DFT results

Ni3YP2 [C2/m] / r2SCAN / elastic stiffness constant C46: 2.1 GPa
TaRuB [Pmma] / r2SCAN / elastic stiffness constant C11: 513 GPa / elastic stiffness constant C12: 265 GPa / elastic stiffness constant C13: 155 GPa / elastic stiffness constant C22: 367 GPa / elastic stiffness constant C23: 257 GPa / elastic stiffness constant C33: 543 GPa
Co2GaGe [Fm-3m], +4.5% biaxial strain in the (001) plane, other dimensions held / rev-vdW-DF2 / near-Fermi-level density of states (DOS, window half-width ≈ 0.2 eV): 0.477 states/eV per atom / ⟨vF⟩: 4.186 10⁵ m/s / spin polarization around the Fermi energy: 26.33 % / largest on-site spin moment: 0.671 μB / E(ε) − E(0): 50.02 meV per atom / mean in-plane normal stress in the tension-positive convention: 13.53 GPa
amorphous In0.1429Ga0.1429Zn0.1429O0.5714, thallium-for-indium substitution (Tl_In), average over sites, Fermi level at the valence band maximum, relative to bulk hcp Tl and bulk tetragonal In / r2SCAN (remark: the same calculation in HSE06 failed its lab check; a learned potential made the glass) / formation energy of the defect with charge +1: 2.74 eV / formation energy of the defect with charge 0: 2.67 eV / formation energy of the defect with charge -1: 4.67 eV / formation energy of the defect with charge -2: 6.34 eV
YGa2 [I41/amd] / r2SCAN (remark: metallic, and in good metals electrons carry most of the heat) / bulk modulus divided by modulus of rigidity: 1.48 / longitudinal sound velocity: 5.12 km s⁻¹ / vt: 3.05 km s⁻¹ / average speed of sound: 3.38 km s⁻¹ / ΘD: 366 K / amorphous limit of the lattice thermal conductivity: 0.82 W/(m K)
Al3Ba3As5 [R-3c] / r²SCAN+rVV10 / effective mass of electrons: 3.90 m0
AlCa8 [I4/mmm] / r2SCAN / aluminum electric field gradient (Vzz): -1.30 ×10²¹ V/m² / asymmetry parameter of the electric field gradient at Al: 0.00 / magnitude of CQ(Al): 4.62 MHz / highest nuclear quadrupole resonance frequency of aluminum: 1.38 MHz
RbFrSb3 [Fmmm] / r²SCAN shifted to the HSE06 gap + SOC / refractive index n (λ → ∞): 3.36 / high-frequency relative permittivity: 11.3 / real refractive index (589 nm): 2.91 / Δn (long-wavelength limit): 1.789 / birefringence (λ = 589 nm): 1.279 / direct absorption edge (α = 1 μm⁻¹): 0.39 eV
Ir3CrTi4 [P4/mmm] / r2SCAN / unscreened free-carrier plasma energy ħω_p: 4.02 eV / smallest eigenvalue of the unscreened plasma frequency tensor: 2.32 eV / ħω of the lowest plasmon: 12.28 eV / fraction of incident sunlight absorbed by an opaque specimen: 43 % / daylight transmission at 10 nm thickness: 19 % / hyperbolic bandwidth: 0.00 eV
Ba3Sc4O9 [R-3m] / r2SCAN / effective mass of electrons: 1.81 m0
Hg3PO4Cl [P213] / r2SCAN / calculated Eg: 2.85 eV
amorphous B0.6Be0.4O1.3 on 4H-SiC / r²SCAN with hybrid band edges (remark: a learned potential made the glass) / VBO (barrier for holes from 4H-SiC into B0.6Be0.4O1.3): 3.782 eV
ZrTl2I4Cl2 [C2/m] / r²SCAN+rVV10 / Bader volume averaged over Tl sites: 33.0 Å³ / Bader volume averaged over Zr sites: 13.1 Å³ / Bader volume averaged over I sites: 43.7 Å³ / Bader volume averaged over Cl sites: 30.0 Å³
PdF2 (palladium difluoride) [P21/c] / r²SCAN+rVV10 / elastic stiffness constant C44: 27.5 GPa / elastic stiffness constant C55: 22.7 GPa / elastic stiffness constant C66: 15.4 GPa / elastic stiffness constant C15: -4.0 GPa / elastic stiffness constant C25: -4.0 GPa / elastic stiffness constant C35: -34.5 GPa
ErCoAg [Imma] / HSE12 (remark: doubtful) / cell volume per atom: 19.9 A^3/atom
Cr2Te2ICl [Pmm2] / r²SCAN+rVV10 / electronic DOS at the Fermi energy: 0.18 per eV per atom
Ti3Ag3Au [Cmmm], -2.4% biaxial strain in the (010) plane / MS-B86bl / total magnetic moment per atom: 0.11 Bohr magnetons per atom
Co2CaO4 [Pnma], fluorine-for-oxygen substitution (F_O), growth environment most conducive to this defect, lattice site 4c (0.3, 0.25, 0.85) / r²SCAN with HSE06 band edges (remark: further charges may be stable) / energy of defect formation with the Fermi level at the gap centre: 1.82 eV
C4H6MnO6 [P212121] / r²SCAN+U+rVV10 / average manganese spin moment with its induced spin polarisation included: 5 μB
Cu2GaAlTe4 [I-4] / r²SCAN+rVV10 and r²SCAN (remark: signs depend on the cell's orientation) / d14: -1.7 pC/N / d15: 0.6 pC/N / d31: 0.2 pC/N / d36: -1.3 pC/N
FeCo3Ir4 [I4/mmm] / r²SCAN + SOC / mL(Fe) with spins along the c direction: 0.077 μB / orbital moment μL of Fe for spins parallel to the a axis: 0.078 μB
NASICON-type BaTi4P6O24(10-14) surface, Ti2O4 termination above O, from the bulk band edges / r2SCAN / surface ionization potential: 7.90 eV
Sn2PtPd2 [Cmc21] / r2SCAN / hyperbolic bandwidth: 0.00 eV / mean interband ε″ (800–2500 nm): 28
PbMgPrLa [F-43m] / r2SCAN / N(EF) with SOC: 0.65 per eV per atom
BiSnP2 [R-3m] / r2SCAN / N(EF) with SOC: 0.52 per eV per atom
MgAgAs-type SnAuSc, external pressure of 4 GPa / HSE06 / cell volume per atom: 21.7 A^3/atom [measured: SnAuSc (F-43m) at ambient pressure: volume 22.04 Å³/atom (diffraction)]
PaLi3Br8 [R-3m] / r²SCAN+rVV10 / electron density-of-states effective mass: 26 m0 / effective density of states in the conduction band at 300 K: 3.3e+21 per cm³ / energy difference between the first and second conduction bands: 0.21 eV / effective mass of a hole (m*h): 3.3 m0 / m*_DOS,h: 11 m0 / Nv at 300 K: 9.2e+20 per cm³
ZnCd5SeS3Te2 [Cm], -1% (010) biaxial strain / PBEsol / lowest zone-center optical phonon frequency (negative if imaginary): 30.39 cm^-1
La2NSeF [C2/m], temp. 300 K / r2SCAN / cubic-to-harmonic force ratio in percent at classical thermal displacements: 15 / percent 4-phonon contribution to τ⁻¹ of heat-carrying phonons: 11 / percentage contribution of tunneling to thermal conductivity: 5
Sn4Al2La3 [C2/m] / r2SCAN / number of electrons in occupied 5s states per Sn atom: 1.3 / band center ε_5s − EF of occupied Sn states: -8.21 eV / number of electrons in occupied 5p states per Sn atom: 2.7 / band center ε_5p − EF of occupied Sn states: -3.15 eV
beta-selenious anhydride, holes / HSE06 + SOC / maximum S²σ/τ at 300 K: 6.7 ×10¹⁰ W/(m K² s) / maximum S²σ/τ at 600 K: 18 ×10¹⁰ W/(m K² s) / maximum S²σ/τ at 900 K: 28 ×10¹⁰ W/(m K² s)
Ca3N [P63/mcm] / r²SCAN+rVV10 / electronic DOS at the Fermi energy: 0.46 per eV per atom